At the PBEsol level, La4Pt4SbAs3 [Imm2] (remark: doubtful: the cell and its end members may not have kept one structure) shows an energy of mixing from LaPtAs and LaPtSb in the P63/mmc structure of 9.056 meV/atom.

At the r²SCAN+rVV10 level, tetragonal Ca₂BrClF₂ [P4mm] shows a field gradient Vzz (Br) of -2.69 ×10²¹ V/m², a field gradient's asymmetry (Br) of 0.00, a quadrupole coupling size (Br) of 20.1 MHz, a highest NQR line (Br) of 10.1 MHz, a field gradient Vzz (Cl) of -4.41 ×10²¹ V/m² and a field gradient's asymmetry (Cl) of 0.00.

According to r²SCAN, Li2La3Pb4 [C2/m] has a mean Bader charge (Li) of 0.84 e, a mean Bader charge (La) of 1.37 e and a mean Bader charge (Pb) of -1.45 e.

According to HSE06, the complex formed by fluorine replacing oxygen and zirconium replacing lanthanum (F_O–Zr_La) in hexagonal lanthanum oxide [P3̄m1] has a binding energy (positive if they attract) (F_O(+1) + Zr_La(+1) → F_O–Zr_La(+2)) of 0.05 eV and a binding energy (positive if they attract) (F_O(+1) + Zr_La(-1) → F_O–Zr_La(0)) of 0.34 eV.

At the HSE06 level, GdDyO2(OH)2 [Pm] (remark: 4f levels left out) shows a calculated least direct gap of 5.64 eV.

According to r²SCAN, Ba6SrZr(BO3)6 [R-3] (at 300 K) has a frequency below which heat is carried in 100 nm grains (50%) of 43 cm-1 and a frequency below which heat is carried in 100 nm grains (90%) of 147 cm-1.

According to r²SCAN, trigonal LaCaNaF₆ [P3] (under biaxial strain of -1% in the (0001) plane) has an energy relative to the unstrained cell of 1.061 meV/atom and a mean in-plane stress, positive in tension of -1.296 GPa.

At the r²SCAN level, orthorhombic Au₆PtMg₅ [Immm] shows a nearest neighbours (Mg–Au) of 2.72 Å and a nearest neighbours (Pt–Au) of 2.89 Å.

According to SevenNet-0 (machine-learned potential), tetragonal PbSn₂Si₅ [P4̄2m] (fixed Sn₂GeSi₅ cell) has a lowest optical phonon at the zone centre (negative if imaginary) of 41.68 cm⁻¹.

At the r²SCAN level, orthorhombic MgCu₂F₆ [Pnnm] shows a magnetic moment of 0.00 μB per atom.

According to r²SCAN+U+rVV10, trigonal Fe₂K₃Cl₉ [P3̄m1] has a mean Bader charge (K) of 0.89 e, a mean Bader charge (Fe) of 1.65 e and a mean Bader charge (Cl) of -0.66 e.

At the r²SCAN + SOC level, electrons in wurtsalt ZnZrN2 [P3m1] shows a highest power factor over relaxation time (300 K) of 56 ×10¹⁰ W/(m K² s), a highest power factor over relaxation time (600 K) of 97 ×10¹⁰ W/(m K² s) and a highest power factor over relaxation time (900 K) of 120 ×10¹⁰ W/(m K² s).

According to rVV10, Cd2ZnSeTe2 [I-4m2] (remark: doubtful: it includes the strain energy of another functional's geometry) has a formation energy of -0.44 eV per atom.

At the r²SCAN level, rhombohedral PdK₂Te₃O₁₂ [R3̄m] shows a shear modulus of 82.2 GPa, a Young's modulus of 199 GPa, a Poisson ratio of 0.21, a density of 4.94 g/cm³, a hydrostatic bulk modulus of 114 GPa and a universal anisotropy index of 0.19.

At the r²SCAN level, orthorhombic Pd₃TiZr₂ [Imma] shows a states at the Fermi level per eV per atom of its element (Zr 4d) of 1.10, a states at the Fermi level per eV per atom of its element (Ti 3d) of 1.08 and a states at the Fermi level per eV per atom of its element (Pd 4d) of 0.25.

According to r²SCAN, orthorhombic PtMn₂N [Pmmn] has a mean Bader basin volume (Mn) of 9.5 Å³, a mean Bader basin volume (Pt) of 19.3 Å³ and a mean Bader basin volume (N) of 10.1 Å³.

According to r²SCAN, monoclinic Ir₂Co₃Fe₂ [C2/m] has a field gradient Vzz (Fe) of -1.12 ×10²¹ V/m².

According to r²SCAN with HSE06 band edges, Ta on In's site in Ba2InTaO6 [Fm-3m] (remark: further charges may be stable) has a zero phonon line (hole capture at charge +1) of 4.69 eV, a relaxation energy (hole capture at charge +1) of 0.87 eV, a mean phonon energy (hole capture at charge +1) of 80 meV, a lower bound on the Huang Rhys factor (hole capture at charge +1) of 10.9, a classical barrier to nonradiative capture (hole capture at charge +1) of 4.18 eV and an emission peak if radiative (hole capture at charge +1) of 3.82 eV.

According to r²SCAN, orthorhombic GaCuTi [Cmcm] has an interband ε2 (0.5 eV) of 33, an interband ε2 (0.75 eV) of 35, an interband ε2 (1 eV) of 28, an interband ε2 (1.25 eV) of 26, an interband ε2 (1.5 eV) of 24 and an interband ε2 (2 eV) of 25.

At the HSE06 level, Pb4SnS5 [R-3m] shows a calculated band gap of 0.43 eV. When Pb0.8Sn0.2S (alloy, Pnma) is measured, the band gap is 1.22 eV (295 K, diffuse reflectance).

At the r²SCAN level, monoclinic barium selenite (BaSeO₃) [P2₁/m] shows a mean Bader basin volume (Ba) of 24.2 Å³, a mean Bader basin volume (Se) of 14.7 Å³ and a mean Bader basin volume (O) of 16.2 Å³.

At the r²SCAN level, trigonal RhHgLiF₆ [P3̄1c] shows a nearest neighbours (Rh–F) of 1.98 Å, a nearest neighbours (Li–F) of 2.01 Å and a nearest neighbours (Hg–F) of 2.31 Å.

At the r²SCAN+rVV10 level, monoclinic PdTa₂S₆ [C2/m] shows a reflectance (450 nm) of 32 %, a reflectance (550 nm) of 34 %, a reflectance (633 nm) of 32 % and a reflectance (650 nm) of 32 %.

According to r²SCAN, triclinic AgSb [P1̄] has an interband ε2 (3 eV) of 16 and an interband ε2 (5 eV) of 5.3.